Calculated properties

At the HSE06 level, Sr3TiMo2O9 (strontium titanium molybdenum oxide) [C2, no. 5] shows a calculated direct gap E_g^dir of 1.33 eV.

According to r²SCAN+rVV10, Mg3InSe4 (magnesium indium selenide) [P-43m, no. 215] has an unscreened Drude ħω_p of 2.30 eV, a lowest-energy plasmon of 0.93 eV, an onset of interband transitions of 1.44 eV, a transparency bandwidth above the plasmon resonance of 0.51 eV, a fraction of incident sunlight absorbed by an opaque specimen of 80 % and a visible transmittance T_vis at a film thickness of 10 nm of 82 %.

At the r²SCAN+rVV10 level, ordered Sb2Se0.75S2.25 [P-1, no. 2] shows an E_above_hull of 4 meV atom⁻¹, a cohesive energy (E_coh) of 3.22 eV/atom, a density of 4.91 g/cc and a SOC-corrected formation energy of -0.298 eV/atom.

At the LDA level, caesium hexafluorogermanate [Fm-3m, no. 225] shows a calculated band gap E_g of 6.39 eV.

According to r²SCAN+rVV10 with HSE06 band edges, P-6m2 ZrTe(10-10) on a Fm-3m NaCl(100) substrate, coincidence cell 2 (remark: this method failed a lab check: a barrier's change between two metals on one substrate) has a Schottky barrier Φ_n of 3.53 eV and a Schottky barrier Φ_p of 3.15 eV.

According to r2SCAN, a neutral Pd vacancy in Y3Pd4 [R-3] (site 3a at 0 0 0, Pd-rich) has an unrelaxed E_form of 1.66 eV and a ΔM_net of 0.0 μB.

At the r2SCAN level, CuGe13Si17P [Pm, no. 6] shows a ρλ along the worst axis of 583 ×10⁻¹⁶ Ω m².

At the PBEsol level, CaGeSeO6 [P312, no. 149] (remark: without LO-TO splitting) shows a highest optical phonon frequency at Γ of 711 cm^-1.

According to HSE06, lutetium orthoniobate [F-43m, no. 216] has a lowest ω_opt(Γ) (< 0 if imaginary) of 55.71 cm^-1.

At the r2SCAN level, WNi12Zn3 [P4/mmm] shows a rigidity modulus of 93.3 GPa, a Young's modulus (Y) of 244 GPa, a Poisson ratio of 0.31, a density of 10.1 g/cc, a bulk modulus (K) of 209 GPa and a universal elastic anisotropy (A_U) of 1.2.

According to r²SCAN+rVV10, recoil-free γ-ray resonance absorption by antimony-121 in ordered La3SbTe1.5S0.5 [C2/m, no. 12] has a Sb Mössbauer isomer shift with respect to InSb of 1.17 mm/s, a nuclear quadrupole coupling constant of antimony of -0.69 mm/s, an electric field gradient (EFG) V_zz at antimony nuclei of 1.57 ×10²¹ V/m² and a η_Q(Sb) of 0.46.

According to r²SCAN+rVV10, a (010) slab of CsSmCdSe3 (cesium samarium cadmium selenide) [Cmcm, no. 63] (remark: 4f levels left out) has a surface electron affinity at the semilocal level of 0.86 eV and an E_vac − E_VBM (semilocal DFT) of 3.43 eV.

According to HSE06+D3(BJ), Zr2TiSSe5 [Cm, no. 8] (external pressure of 0.5 GPa) has a calculated direct band gap of 0.699 eV.

According to r²SCAN+U, V3O4F2 [Pc, no. 7] has a Curie point T_c of 220 K, a mean-field transition temperature T_MF of 313 K, a Curie–Weiss temperature of 277 K, an energy width of the spin-wave spectrum of 199 meV, a spin-wave stiffness constant D of 169 meV Å² and an A_exch of 3.5 pJ/m.

According to r2SCAN, wolframite-type magnesium wolframate [P2/c, no. 13] has a density of 6.89 g/cc, an energy relative to competing phases of -99 meV atom⁻¹ and a cohesive energy (E_coh) of 6.16 eV/atom. When it is measured, the density is 6.89 g/cm³.

At the r²SCAN+rVV10 level, a nanosheet of YHBrI [P63mc, no. 186] (2-layer stack) shows a calculated band gap E_g of 3.63 eV.

At the r2SCAN level, the Nb-Zn-Ga compound Nb2Zn3Ga3 [Pmmm, no. 47] shows an electric field gradient (EFG) V_zz at niobium nuclei of -1.23 ×10²¹ V/m², a η_Q(Nb) of 0.69, a magnitude of the Nb quadrupole coupling constant of 9.51 MHz and a position of the highest-frequency peak in the niobium NQR spectrum of 1.52 MHz.

At the r2SCAN level, the La-Zr-Ni-Ga compound LaZrNi4Ga2 [P-6m2, no. 187] shows a rigidity modulus of 34.8 GPa, a Young's modulus (Y) of 94.9 GPa, a Poisson ratio of 0.36, a density of 7.78 g/cc, a bulk modulus (K) of 114 GPa and a universal elastic anisotropy (A_U) of 0.37.

At the r2SCAN level, the Co-Hf-In compound Co2HfIn [Fm-3m, no. 225] shows an ε_1 at 633 nm of 10 and an ε″(633 nm) of 17.

According to r2SCAN, Ca2Rh4ZnGe3 (calcium rhodium zinc germanide) [P-4m2, no. 115] has a magnitude of the Zn quadrupole coupling constant of 3.03 MHz and a position of the highest-frequency peak in the zinc NQR spectrum of 0.908 MHz.

According to PET-OMAD-S+D3(BJ) (machine-learned potential), BaSbAsO6 [P312, no. 149] has an elastic tensor component C44 of 40.40 GPa, a ν_H of 0.305, an aggregate compressional wave velocity V_P of 5.514 km s⁻¹, a polycrystalline shear wave velocity of 2.919 km s⁻¹ and a Debye temperature Θ_D from the average sound velocity of 398.0 K.

According to WC, the Mg-Y-Zn-Ga compound MgYZnGa [F-43m, no. 216] (cell parameters taken from MgYAuGa) has a DOS within ~0.2 eV of E_F of 0.240 states/eV per atom and a mean Fermi speed of 5.340 10⁵ m/s.

At the r²SCAN with HSE06 band edges level, an As-on-Si antisite (AsSi) in chalcopyrite cadmium silicon diarsenide (growth conditions giving the lowest defect formation energy) shows a ΔE_f(q = +1) with the Fermi energy at the VBM of 0.13 eV, a ΔE_f(q = 0) with the Fermi energy at the VBM of 1.14 eV, a ΔE_f(q = -1) with the Fermi energy at the VBM of 2.37 eV and a ΔE_f(q = -2) with the Fermi energy at the VBM of 4.32 eV.

According to HSE06, ordered Ga0.4Al0.6N [I4/mmm, no. 139] (external pressure of 2 GPa) has a calculated direct band gap of 4.353 eV. In the lab, Ga0.4Al0.6N (alloy, P63mc) shows a band gap of 5.0 eV (film, 10 K, band-edge photoluminescence peak).

According to r2SCAN, amorphous Si1O0.44N1.04 on GaN (remark: a learned potential made the glass) has an insulator density of 2.609 g/cc and an ion-clamped dielectric constant of the insulator of 3.225.

At the HSE06 + spin-orbit coupling level, the InAs/In0.625Ga0.375As interface, strained to In0.81Al0.19As (001) shows a conduction band step from InAs to In0.625Ga0.375As of 0.0604 eV, a valence band step from In0.625Ga0.375As to InAs of 0.00155 eV, a calculated band gap of InAs of 0.313 eV and a calculated band gap of In0.625Ga0.375As of 0.375 eV.

According to r2SCAN, the Ru-Rh-Pd compound RuRh4Pd [P4/mmm, no. 123] has an ε_1 at 633 nm of -34 and an ε″(633 nm) of 30.

At the r²SCAN + spin-orbit coupling level, Fr2RaP2O6 [R-3m, no. 166] shows a spin-orbit-induced spin splitting in the valence band of 0.00 meV, an α (VB spin splitting) of 0.00 eV Å, a spin splitting Δ_CB of 0.00 meV and a conduction-band spin-splitting coefficient α of 0.00 eV Å.

According to r2SCAN, Li4Y3ScS8 (lithium yttrium scandium sulfide) [R-3m, no. 166] has a formation energy of -2.09 eV/atom.

According to r2SCAN, Y3Mg3PdSi2 (yttrium magnesium palladium silicide) [P-62m, no. 189] has an average Bader volume of Y of 17.2 Å³, an average Bader volume of Mg of 7.3 Å³, an average Bader volume of Pd of 45.9 Å³ and an average Bader volume of Si of 37.1 Å³.

According to HSE06, GGG [Ia-3d, no. 230] has a calculated direct gap E_g^dir of 5.17 eV. In experiments on it, the band gap is 5.7 eV (garnet, 298 K).

At the r²SCAN+rVV10 level, ZrInBi [P4/nmm] shows a L* (CIELAB colour) of 83, a redness (a*) of -1, a CIELAB b* of 1 and a CIELAB chroma of 2.